Calculated properties

Compound & Symmetry & Case & Theory & Remark & Result & experimental value \\
\hline
hcp Ag & P63/mmc & at 4.5 GPa & EAM (force field) & - & lowest optical phonon at the zone centre (negative if imaginary) 84.51 cm⁻¹ & - \\
Be1 Cl4 Li2 & Pnma, orthorhombic & - & r2SCAN0 & - & volume 18.6 Å³/atom & - \\
Cl3 Ge1 Rb1 & R3m, rhombohedral & - & evGW0 & - & calculated band gap 2.92 eV & Cl3 Ge1 Rb1 (P21/m): optical gap 3.9 eV (powder, UV-visible absorption edge) \\
Ru2 Sb2 Sr1 & I4/mmm, tetragonal & - & PBEsol with the coupling to phonons & - & Sommerfeld coefficient γ 4.90 mJ/(mol K²) & - \\
cubic Cu3N & - & - & r2SCAN & - & volume 13.6 Å³/atom & volume 13.87 Å³/atom (diffraction) \\
rhombohedral double perovskite La2NiMnO6 & - & start: HSE06 & spin-polarised G₀W₀@HSE06 (with PBE+U's spin-orbit coupling added) & - & band gap by G0W0 from HSE06 with spin-orbit coupling 3.22 eV; splitting of the conduction edge between the spins by G0W0 from HSE06 with spin-orbit coupling 0.74 eV; margin from the conduction edge up to the lowest empty d level by G0W0 from HSE06 with spin-orbit coupling 0.00 eV & - \\
beta-Li3N & - & uniaxial [1-100] strain of -1.5% & HSE06@PBE & - & calculated smallest direct gap 3.352 eV & - \\
O7 Sc2 Ti2 & C2/m, monoclinic & - & r2SCAN & - & volume 13.1 Å³/atom & - \\
PbLuAgS3 & Cmc21 & - & rev-vdW-DF2 & - & energy of formation -1.06 eV/atom & - \\
Ag5 Cu3 S4 & R-3m, rhombohedral & - & r2SCAN & - & net moment 0.00 μB/atom & - \\
ZnTe, doped with 10^19.23 cm⁻³ P, grown at 1000 °C with anion share 0.23 & - & - & HSE (33% exact exchange) defect energies in mass action & in holes, at the solubility limit & log10 of the doping limit per cm³ 19.63 & - \\
Cr3 K1 O8 & P-3m1, trigonal & - & r2SCAN+U & - & energy of formation -1.94 eV/atom & - \\
Ac1 Ce1 F6 & P2_1/m, monoclinic & - & PBEsol & - & density 6.88 g/cm³ & - \\
antifluorite Li2S & Fm-3m & at 1.5 GPa & PET-OMAD-S (machine-learned potential) & - & mean lattice thermal conductivity at 300 K 15.11 W/(m K); mean lattice thermal conductivity at 300 K with a single isotope of each element 15.79 W/(m K) & - \\
Al2 B2 N3 P1 & P-6m2, hexagonal & - & r2SCAN & - & density of states within about 0.4 eV of the Fermi level 0.055 states/eV per atom & - \\
ordered Cd0.25Zn0.75S & P-43m, cubic & - & r2SCAN & - & net moment 0.00 μB/atom & - \\
Au1 La1 P2 Ru1 & P4/nmm, tetragonal & - & r2SCAN & - & net moment 0.00 μB/atom & - \\
B3O4F & Pnma & - & r2SCAN & - & density 2.04 g/cm³; energy above competing phases 1 meV/atom; cohesive energy 6.47 eV/atom & - \\
Al2 Ni1 Rh1 & P4/mmm, tetragonal & - & PET-OMAD-S (machine-learned potential) & - & shear modulus (Hill average) 72.31 GPa; Young's modulus (Hill average) 190.4 GPa; elastic constant C11 245.1 GPa; elastic constant C12 119.5 GPa; elastic constant C13 155.9 GPa; elastic constant C33 202.1 GPa & - \\
antifluorite Na2Se & - & 0.5 GPa & mBJ & doubtful & hole mass (harmonic mean over directions) 1.473 m_e & - \\
CaSn2(BO3)2 & P-3 & - & r2SCAN & - & volume 15.7 Å³/atom & - \\
Nb1 Sn3 Ti4 & P-31m, trigonal & - & r2SCAN & - & energy of formation -0.34 eV/atom & - \\
B2 MgLa & Pm-3m & - & PBEsol & without LO-TO splitting & top optical phonon 204 cm-1 & - \\
Be2 Ni3 Si3 & R3m, rhombohedral & - & PBEsol & - & net moment 0.00 μB/atom & - \\
Cs2 F6 S1 & P-3m1, trigonal & - & r2SCAN+rVV10 & - & volume 17.7 Å³/atom & - \\
Cd6 In5 & P4/mmm, tetragonal & - & r2SCAN & - & volume 24.6 Å³/atom & - \\
Ce2 O6 Zr1 & Immm, orthorhombic & +1.5% biaxial strain parallel to (100) & PBE & doubtful & mean electron mass 5.39 m_e & - \\
Cs2 F2 O2 Sn1 & I4/mmm, tetragonal & - & r2SCAN & - & density 5.74 g/cm³; energy above competing phases 109 meV/atom; cohesive energy 4.05 eV/atom & - \\
2H-SnS2 & P-3m1, trigonal & two-dimensional structure, 4 monolayers & PBE+D3(BJ) & - & cleavage energy 0.34 J/m2 & - \\
Sn impurity in Al27Ga21N48 strained by −1.5% & - & - & HSE (32% exact exchange) & - & energy over the unstrained binaries 39 meV per cation & - \\
Al2 Ga1 In1 P4 & P-42m, tetragonal & - & PBEsol & - & volume 21.5 Å³/atom & - \\
Ag1 O2 Rb1 & Cmcm, orthorhombic & - & r2SCAN & - & net moment 0.00 μB/atom & - \\